{"formula": "lead niobium fluoride PbNbF6", "sg": "No. 12", "xc": "r²SCAN", "size of the spin moment per niobium atom with spin-orbit interaction included [μB]": 0.48, "total spin magnetization with SOC [μB per formula unit]": 0.99}
{"formula": "HfZrVSe6", "sg": "P3m1", "xc": "PET-OMat-S (machine-learned potential)", "remark": "without LO-TO splitting", "maximum zone-center phonon frequency (no LO-TO splitting) [cm-1]": 197}
{"formula": "scandium iridium silicide Sc4Ir2Si", "sg": "No. 166", "case": "(11-20) face, thickness t = 11.3 Å", "xc": "vdW-DF-cx", "work function [eV]": 3.1}
{"formula": "Ti2PtNiGe2", "sg": "R3m", "xc": "r²SCAN", "static relative permittivity": 25}
{"formula": "MgZnSi2As4", "sg": "No. 82", "case": "electrons as charge carriers", "xc": "HSE06 + SOC", "thermopower S with 1e+18 carriers/cm³ at 300 K [μV/K]": -373, "thermopower S with 1e+19 carriers/cm³ at 300 K [μV/K]": -190, "thermopower S with 1e+20 carriers/cm³ at 300 K [μV/K]": -108, "thermopower S with 1e+21 carriers/cm³ at 300 K [μV/K]": -40}
{"formula": "AuSbAs2", "sg": "C2/m", "xc": "r²SCAN", "C44 [GPa]": 43.5, "C55 [GPa]": 46.0, "C66 [GPa]": 33.0, "C15 [GPa]": 32.4, "C25 [GPa]": -18.9, "C35 [GPa]": 9.8}
{"formula": "CaF2-type PtAl2(100) slab", "case": "top layer a half-occupied layer of Pt, then 2 Al", "xc": "r²SCAN", "work function [eV]": 4.2}
{"formula": "MgFe3(P2O7)2", "sg": "No. 14", "xc": "HSE", "calculated VBM–CBM gap [eV]": 3.6}
{"formula": "GeSi2Se6", "sg": "Fdd2", "xc": "r2SCAN+rVV10", "mass density [g/cc]": 3.97, "signed distance to the hull of all other phases (positive above) [meV/atom]": 9, "atomization energy per atom [eV/atom]": 3.75}
{"formula": "lanthanum gold oxide LaAuO3", "sg": "No. 57", "case": "(010) face, top layer LaO2, then Au, from the bulk band edges", "xc": "r²SCAN", "surface ionization energy [eV]": 5.3}
{"formula": "Magnéli phase V7O13", "xc": "r2SCAN+U", "ΔHf [eV/atom]": -2.5, "measured": "formation enthalpy = -4811.5 kJ/mol (298 K)"}
{"formula": "Sc2TeS2", "sg": "Immm", "case": "Te vacancy, in the growth that favours it most", "xc": "r2SCAN+rVV10 with HSE06 band edges", "remark": "further charges may be stable", "defect formation energy E^f for a mid-gap Fermi level [eV]": 1.92}
{"formula": "ordered Sn2Se0.5S2.5", "sg": "No. 12", "xc": "r2SCAN+rVV10", "plasma energy ħω_p [eV]": 2.87, "rms electron group velocity at EF [×10⁵ m/s]": 5.53, "product of electrical resistivity ρ and carrier mean free path λ [×10⁻¹⁶ Ω m²]": 36.4, "min. plasma freq. [eV]": 1.12, "maximum plasma frequency [eV]": 3.84, "resistivity–mean free path product along the best axis [×10⁻¹⁶ Ω m²]": 21.0}
{"formula": "majindeite (Mg2Mo3O8)", "xc": "r2SCAN+U", "largest longitudinal component of the piezoelectric stress tensor in any direction [C/m2]": 0.37, "largest longitudinal piezoelectric charge coefficient [pC/N]": 2.6, "largest shear component of the piezoelectric strain tensor [pC/N]": 6.5, "magnitude of the hydrostatic piezoelectric strain constant [pC/N]": 0.5, "maximum g33 over all directions [mV m/N]": 25.8, "largest electromechanical coupling k_t² [%]": 0.5}
{"formula": "MgPd2PtO6", "sg": "Cmmm", "case": "interstitial Pd, in equilibrium with the phases into which the crystal would decompose", "xc": "r2SCAN with HSE06 band edges", "remark": "further charges may be stable", "formation energy in the +1 charge state with the Fermi level at the valence band maximum [eV]": 4.48}
{"formula": "La2Rh3Pt intermetallic", "sg": "No. 166", "xc": "r²SCAN", "G-modulus [GPa]": 49.2, "Young's modulus [GPa]": 133, "transverse contraction ratio": 0.35, "mass density [g/cc]": 11.4, "bulk modulus of elasticity [GPa]": 149, "universal anisotropic index": 0.58}
{"formula": "ScZrCu3 intermetallic", "sg": "No. 12", "xc": "r²SCAN", "Sc 3d PDOS at EF (states/eV/Sc atom)": 0.52, "Zr 4d PDOS at EF (states/eV/Zr atom)": 0.97, "Cu 3d PDOS at EF (states/eV/Cu atom)": 0.076}
{"formula": "Pd4CuIn intermetallic", "sg": "No. 12", "case": "(110) face, thickness t = 10.4 Å", "xc": "LDA", "calculated VBM–CBM gap [eV]": 0.0}
{"formula": "niobium arsenide NbAs", "sg": "No. 109", "xc": "GGA-PBEsol", "V/N [Å³ per atom]": 17, "measured": "volume = 17.39 Å³/atom (diffraction)"}
{"formula": "CdGa2S2Se2", "sg": "P1", "xc": "HSE", "V/N [Å³ per atom]": 25}
{"formula": "Ca2Mg7 intermetallic", "sg": "No. 166", "xc": "r²SCAN", "bare conduction-electron plasma energy Ep [eV]": 4.24, "minimum principal-axis bare plasma energy ħω_p,min [eV]": 4.02, "lowest plasmon excitation energy [eV]": 10.09, "plasmonic quality factor −ε1/ε2 at 633 nm": 1.5, "fraction of incident sunlight absorbed by an opaque specimen [%]": 21, "T_vis of a 10 nm film [%]": 33}
{"formula": "MgZnSe2", "sg": "R3m", "case": "interstitial Se, in the growth that favours it most", "xc": "r2SCAN+rVV10 with HSE06 band edges", "formation energy in the +2 charge state with the Fermi level at the valence band maximum [eV]": 1.07, "formation energy in the +1 charge state with the Fermi level at the valence band maximum [eV]": 1.15, "formation energy in the 0 charge state with the Fermi level at the valence band maximum [eV]": 1.68, "formation energy in the -1 charge state with the Fermi level at the valence band maximum [eV]": 4.56, "formation energy in the -2 charge state with the Fermi level at the valence band maximum [eV]": 7.31}
{"formula": "nickel indium germanide Ni3In2Ge", "sg": "No. 191", "case": "in the unit cell of Ni3In2Sn", "xc": "HISS", "min. optical phonon freq. at Γ (imag. as negative) [cm-1]": 42.34}
{"formula": "Ag2AlGeSe4", "sg": "I-4", "xc": "r2SCAN+rVV10", "ρλ along the worst axis [×10⁻¹⁶ Ω m²]": 108, "spin polarization of the current [%]": -21}